Computed values

Formula & Space group & System & Method & Remark & Result & expt. \\
\hline
barium pentatitanate (BaTi5O11) & P21/c & native barium interstitial (Ba_i) & r2SCAN with HSE06 band edges & - & unpaired-electron count n_unp at a net charge of +2 0.00; unpaired-electron count n_unp at a net charge of +1 1 & - \\
KHgC4 & P6/mmm & - & r²SCAN & - & incompressibility 63 GPa & - \\
InSn2Se3 & Immm & - & r2SCAN+rVV10 & - & density of states at the Fermi energy including spin-orbit interaction 0.24 per eV per atom & - \\
Hf0.44Zr0.31Al0.25OxNy glass (N/(N+O) = 0.28) & - & - & r2SCAN with HSE06's shift & a learned potential made the glass & calculated Tauc gap energy E_T 3.60 eV; index of refraction at 633 nm 2.257 & - \\
V3Ru2Ga2 & R-3m & - & r²SCAN & - & per-atom electron population of the occupied Ga(4p) states 2.4; centre of gravity of the occupied Ga 4p states with respect to the Fermi energy -3.85 eV & - \\
K3AgMgCl6 & R-3m & - & r2SCAN + SOC & - & valence-band spin splitting 0.00 meV; k-linear spin-splitting coefficient of the valence band 0.00 eV Å; spin splitting Δ_CB 0.00 meV; linear spin-splitting coefficient of the conduction band 0.00 eV Å & - \\
BaLaIrO6 & P312 & - & r²SCAN & - & D(E_F) 0.59 per eV per atom & - \\
In2SbSe & P4/mmm & - & MACE-MPA-0 (machine-learned potential) & without LO-TO splitting & highest phonon wavenumber at q = 0 (without LO–TO splitting) 117 1/cm & - \\
TiCoIr2 & P4/mmm & - & r²SCAN & - & single-crystal elastic constant C11 344 GPa; single-crystal elastic constant C12 194 GPa; single-crystal elastic constant C13 217 GPa; single-crystal elastic constant C33 359 GPa; single-crystal elastic constant C44 170 GPa; single-crystal elastic constant C66 208 GPa & - \\
Al0.4O0.6 glass & - & cerium on the aluminum site (CeAl) & HSE & this method missed its lab check; a learned potential made the glass; only 2 of 6 sites gave a value & σ[ε_vert(-1→0) − E_VBM] over sites 0.99 eV & - \\
SrCu2 & P6/mmm & - & r²SCAN & - & absolute value of the nuclear quadrupole coupling constant of copper 22.3 MHz; highest Cu NQR frequency 11.2 MHz & - \\
tetragonal CrO2(100)/hexagonal YSi2(10-10) interface & - & - & r2SCAN+rVV10 & - & work of separation W_sep 3.05 J/m2; smallest cross-interface atomic separation 1.68 angstrom; contact potential difference Φ(film) − Φ(substrate) 1.91 eV & - \\
β-DyAl3 & - & - & r²SCAN & - & D(E_F) 0.27 per eV per atom & - \\
HgCd2S3 & Cmc21 & Hg on Cd's site, in the growth that favours it most & r2SCAN+rVV10 with HSE06 band edges & - & defect formation energy of the +2 charge state for E_F at the valence band edge 0.38 eV; defect formation energy of the 0 charge state for E_F at the valence band edge 0.10 eV & - \\
Sr2InSe4 & P-1 & - & r2SCAN+rVV10 shifted to the HSE06 gap & - & n(589 nm, E nearly ⊥ ac) 2.48; index of refraction at 589 nm for light polarized 13° from the c-axis 2.62; index of refraction at 589 nm approximately perpendicular to the bc-plane 2.68 & - \\
Si0.53Mg0.39La0.08OxNy glass (N/(N+O) = 0.15) & - & - & r2SCAN+rVV10 & a learned potential made the glass & harmonic specific heat at 100 K 0.237 J g⁻¹ K⁻¹; harmonic specific heat at 150 K 0.384 J g⁻¹ K⁻¹; harmonic specific heat at 200 K 0.506 J g⁻¹ K⁻¹; harmonic specific heat at 250 K 0.604 J g⁻¹ K⁻¹; harmonic specific heat at 300 K 0.683 J g⁻¹ K⁻¹; harmonic specific heat at 400 K 0.797 J g⁻¹ K⁻¹ & - \\
AcBi3S6 & P21/m & hydrogen interstitial (H_i), in the growth that favours it most & r2SCAN+rVV10 with HSE06 band edges & - & defect formation energy of the +1 charge state for E_F at the valence band edge -0.12 eV; defect formation energy of the -1 charge state for E_F at the valence band edge 3.04 eV & - \\
Rb2Tl2Te2S & C2/m & - & r2SCAN+rVV10 & - & Tl 6s projected DOS at the Fermi level (states/eV per Tl atom) 0.051; Tl 6p projected DOS at the Fermi level (states/eV per Tl atom) 0.014; Te 5s projected DOS at the Fermi level (states/eV per Te atom) 0.002; Te 5p projected DOS at the Fermi level (states/eV per Te atom) 0.13; S 3p projected DOS at the Fermi level (states/eV per S atom) 0.015 & - \\
SnNbF7 & P21/m & - & r2SCAN+rVV10 & - & band-gap shift per unit pressure -99.0 meV/GPa; calculated band gap volume deformation potential 3.68 eV; bulk modulus 37.2 GPa & - \\
In4AlAsSb4 & R3m & -1.5% biaxial strain in the (0001) plane & r²SCAN & - & cell length a 4.458 angstrom; unit cell dimension c 55.74 angstrom; mass density 5.444 g/cm³; mean nearest-neighbor separation 2.700 angstrom; minimum first-shell distance around As 2.458 angstrom; first-shell As bond distance (max.) 2.701 angstrom & - \\
ScHf2Zn3 & P4/mmm & - & r²SCAN & - & R at λ = 450 nm 53 %; R at λ = 550 nm 55 %; R at λ = 633 nm 54 %; R at λ = 650 nm 54 % & - \\
Zr2CoRhBi2 & Pm & - & r²SCAN & - & single-crystal elastic constant C46 -9.3 GPa & - \\
CeBr3Cl & Imma & - & r2SCAN + SOC & - & valence-band spin splitting 0.00 meV; k-linear spin-splitting coefficient of the valence band 0.00 eV Å; spin splitting Δ_CB 0.00 meV; linear spin-splitting coefficient of the conduction band 0.00 eV Å & - \\
Ag2SbF8 & C2/m & - & r2SCAN+rVV10 & - & bandgap calculated with spin–orbit coupling (SOC) 0.00 eV & - \\
Mg8Rh3IrCu12 & R-3m & - & r²SCAN & - & mass density 6.98 g/cm³; decomposition energy (negative if stable) 11 meV per atom; cohesive energy per atom 3.71 eV atom⁻¹; density of states at the Fermi energy 0.41 per eV per atom & - \\
MgCdSi2As4 & I-4 & n-type carriers & HSE06 + SOC & - & thermoelectric power at 300 K and a carrier density of 1e+18 cm⁻³ -373 μV/K; thermoelectric power at 300 K and a carrier density of 1e+19 cm⁻³ -187 μV/K; thermoelectric power at 300 K and a carrier density of 1e+20 cm⁻³ -75 μV/K; thermoelectric power at 300 K and a carrier density of 1e+21 cm⁻³ -38 μV/K & - \\
Sr2LaRuO6 & P-1 & - & GGA-PBEsol & - & cell length a 5.755 angstrom; b-axis length 5.846 angstrom; unit cell dimension c 5.953 angstrom; mass density 5.859 g/cm³; mean nearest-neighbor separation 2.109 angstrom & - \\
monoclinic lanthanum vanadate & - & - & GGA-PBE & - & cell length a 6.761 angstrom; b-axis length 7.343 angstrom; unit cell dimension c 8.454 angstrom; crystallographic angle β 125.49 deg & b = 7.276, c = 6.717 Å (monoclinic monazite, 300 K, P21/n setting, powder XRD, on the paper's own axes) \\
Ag2CdSiS4 & I-42m & n-type carriers & r2SCAN + SOC & - & maximum S²σ/τ at 300 K 1.9 ×10¹⁰ W/(m K² s); maximum S²σ/τ at 600 K 5.2 ×10¹⁰ W/(m K² s); maximum S²σ/τ at 900 K 9.2 ×10¹⁰ W/(m K² s) & - \\
KCdP & P4/nmm & - & r2SCAN+rVV10 & - & ΔE_hull 0.0 meV per atom; cohesive energy per atom 2.41 eV atom⁻¹; mass density 4.00 g/cm³ & - \\
CaSc2Pd3 & P4/mmm & - & r²SCAN & - & highest phonon energy ħω_max 33 meV & - \\
Fm-3m Al(100) on C2/c BiVO4(010) & - & - & r2SCAN+rVV10 with HSE06 band edges & this method failed a lab check: a barrier's change between two metals on one substrate & E_c − E_F at the interface 0.215 eV; E_F − E_v at the interface 2.92 eV & - \\